Computed values

Formula	Space group	Case	Method	Estimated Stokes shift for trivalent cerium [eV]	Estimated PL linewidth of each Ce(III) doublet component at T = 300 K [meV]
perovskite lanthanum yttriate	-	-	an estimate of Ce³⁺'s light (PBEsol ΔSCF and a learned potential's force constants)	0.35	234
Ca3Si2O7	Ima2	-	an estimate of Ce³⁺'s light (r²SCAN+U ΔSCF and a learned potential's force constants)	0.30	230
Sr₃Li₄Si₂N₆	C2/m, #12	site: Sr1	an estimate of Ce³⁺'s light (PBEsol ΔSCF and a learned potential's force constants)	0.17	171
BaSi(PO4)2	C2/m	-	an estimate of Ce³⁺'s light (r²SCAN+U ΔSCF and a learned potential's force constants)	0.05	96